Simulation summary

HSE06 run on RaTe3 [P-42_1m] finished: theoretical direct gap Eg^dir = 1.60 eV, theoretical SOC-corrected band gap = 1.39 eV, theoretical min. direct gap (incl. SOC) = 1.41 eV
r²SCAN+U run on AgMgVCl6 [P-31c] finished: theoretical direct gap Eg^dir = 1.28 eV
HSE06 run on Mg2MnSc2S6 [C2/m] finished: theoretical direct gap Eg^dir = 2.42 eV
HSE06 run on Ca2PbZrO6 [R3] finished: theoretical direct gap Eg^dir = 4.15 eV, theoretical SOC-corrected band gap = 4.01 eV, theoretical min. direct gap (incl. SOC) = 4.17 eV
HSE06 run on ZnBeTe2 [P-4m2] finished: theoretical direct gap Eg^dir = 2.79 eV, theoretical SOC-corrected band gap = 2.22 eV
HSE06 run on Rb2TeSe2 [Cmc2_1] finished: theoretical direct gap Eg^dir = 1.54 eV, theoretical SOC-corrected band gap = 1.41 eV
HSE06 run on Sb3AsTe6 [Pmc21] finished: theoretical direct gap Eg^dir = 0.76 eV, theoretical SOC-corrected band gap = 0.52 eV
HSE06 run on gudmundite (FeSbS) finished: theoretical direct gap Eg^dir = 1.70 eV
HSE06 run on Y2GeO5 [Pnma] finished: theoretical direct gap Eg^dir = 5.79 eV, theoretical SOC-corrected band gap = 5.41 eV
HSE06 run on ZrNb2O6 [P42/mnm] finished: theoretical direct gap Eg^dir = 1.15 eV, volumetric mass density = 5.70 g/cm³, energy relative to competing phases = 84 meV atom⁻¹
HSE06 run on AuSiP [R3m] finished: theoretical direct gap Eg^dir = 1.65 eV
HSE06 run on TlCmTe2 [R-3m] finished: theoretical direct gap Eg^dir = 1.10 eV, theoretical SOC-corrected band gap = 0.93 eV
HSE06 run on Ca2H2(CN2) [P-3m1] finished: theoretical direct gap Eg^dir = 4.93 eV, theoretical SOC-corrected band gap = 4.03 eV
HSE06 run on Ca3FeAlSi3O12 [Ia-3] finished: theoretical direct gap Eg^dir = 4.13 eV
HSE06 run on La3YO6 [R-3] finished: theoretical direct gap Eg^dir = 5.40 eV, theoretical SOC-corrected band gap = 5.37 eV, volumetric mass density = 5.75 g/cm³, energy relative to competing phases = 1 meV atom⁻¹
HSE06 run on La2ZrO5 [Pnma] finished: theoretical direct gap Eg^dir = 5.20 eV
HSE06 run on Cs3Mn2H9 [P6_3/mmc] finished: theoretical direct gap Eg^dir = 2.34 eV
r²SCAN0 run on Ge finished: theoretical direct gap Eg^dir = 1.70 eV
HSE06 run on CaPbCdCl6 [P-31c] finished: theoretical direct gap Eg^dir = 4.84 eV, theoretical SOC-corrected band gap = 4.12 eV, theoretical min. direct gap (incl. SOC) = 4.12 eV
HSE06 run on KLi2Sb [Fm-3m] finished: theoretical direct gap Eg^dir = 2.38 eV
HSE06 run on Rb4Ag2SbAs [Amm2] finished: theoretical direct gap Eg^dir = 1.82 eV, theoretical SOC-corrected band gap = 1.80 eV, theoretical min. direct gap (incl. SOC) = 1.80 eV
r²SCAN+rVV10 run on β-Nb3Br8 finished: theoretical direct gap Eg^dir = 0.63 eV; vs lab value: optical gap = 0.37 eV (layer-dimerized low-temperature phase, single crystal, FTIR transmission spectroscopy)
HSE06 run on Y7ScO12 [C2/c] finished: theoretical direct gap Eg^dir = 5.54 eV
HSEsol run on wolframite NiWO4 finished: theoretical direct gap Eg^dir = 4.01 eV; vs lab value: NiWO4 (P2/c): smallest direct gap = 3.0 eV (nanostructure, UV-Vis-NIR absorbance)